First-principles data

1. δ′-Al3Li: DFT (PBEsol) density of states within about 0.2 eV of the Fermi level 0.324 states/eV per atom, mean Fermi velocity 11.50 10⁵ m/s, Drude plasma energy (mean over directions) 8.681 eV, resistivity times mean free path, ρλ (mean over directions) 8.051 10⁻¹⁶ Ω m²
2. orthorhombic CuLiS2 (space group No. 58), biaxially strained by -3% in the (010) plane: DFT (PBEsol) volume 15.5 Å³ per atom
3. trigonal ordered Cd0.5Hg0.5S0.5Te0.5 (space group No. 156): DFT (r2SCAN) calculated band gap 0.00 eV
4. orthorhombic RhBiS (space group No. 29): hybrid DFT (HSE06) calculated band gap 0.81 eV
5. CrMnBe4 (space group F-43m): DFT (r2SCAN) bulk modulus 102 GPa
6. B1 LiCl, biaxially strained by +1.2% in the (001) plane: DFT (PBE) energy relative to the unstrained cell 0.491 meV/atom, mean in-plane stress, positive in tension 0.646 GPa
7. orthorhombic Fe3B2 (space group No. 62): DFT (PBE) formation energy -0.23 eV per atom
8. tetragonal Pt2CsP2(103) surface (space group No. 139): r²SCAN+rVV10 work function 3.72 eV
9. tetragonal VCs2OF5 (space group No. 107): DD-r²SCANH with spin-orbit coupling calculated band gap 8.00 eV
10. ScGa (space group P4/mmm): BEEF-vdW density 5.01 g/cm³, states at Fermi level 0.45 per eV per atom
11. cubic Be4TeO7 (space group No. 216): DFT (PBEsol) (remark: doubtful) hole mass (harmonic mean over directions) 1.450 m_e
12. monoclinic Sr3I6Br2 (space group No. 12): hybrid DFT (HSE06) calculated least direct gap 3.05 eV, density 2.79 g/cm³, energy above competing phases 20 meV/atom
13. tetragonal Mn2OF2 (space group No. 122): r²SCAN+U formation energy -2.53 eV per atom
14. TlAuSe2 (space group P4/mbm): r²SCAN+rVV10 volume 26.6 Å³ per atom
15. orthorhombic PdNi4LaAs3 (space group No. 63): DFT (r2SCAN) volume 15.6 Å³ per atom
16. rhombohedral RbO3Cl (space group No. 160): HSE06@PBE calculated smallest direct gap 6.861 eV
17. tetragonal ordered Sr0.5Ca0.5S (space group No. 123): DFT (PBEsol) highest zone-centre vibration of the computed cell 251.5 cm⁻¹, energy of mixing from SrS and CaS in the Fm-3m structure 30.02 meV/atom
18. rhombohedral ordered GaTe0.5Se0.5 (space group No. 160), freestanding sheet, 2L: PBE+D3(BJ) cleavage energy 0.33 J/m²
19. Cs6CdC48 (space group Cmmm): DFT (PBEsol) density 3.26 g/cm³, states at Fermi level 0.29 per eV per atom
20. trigonal Pb2BaAs2 (space group No. 164): DFT (PBE) volume 34.0 Å³ per atom
21. rhombohedral GeTe, pressurized to 1.5 GPa: PET-OMAD-S (machine-learned potential) bulk modulus 46 GPa [experimental value: GeTe (rhombohedral, R3m) at ambient pressure: bulk modulus = 38.7 GPa (ceramic, 300 K, derived from ultrasonic sound velocities)]
22. RuIrAgCu (space group P3m1): DFT (PBEsol) resistivity at 300 K 13.3 μΩ cm
23. cubic Mn4Cu3LuO12 (space group No. 204): PBEsol+DMFT at 600 K, paramagnetic largest instantaneous local moment along one axis by DMFT 2.96 μB, paramagnet's largest lasting local moment along one axis by DMFT 2.7 μB, paramagnet's gap by DMFT 0.0 eV
24. K3NiF6 (space group C2/m): r²SCAN+U density 3.05 g/cm³, energy above competing phases 6 meV/atom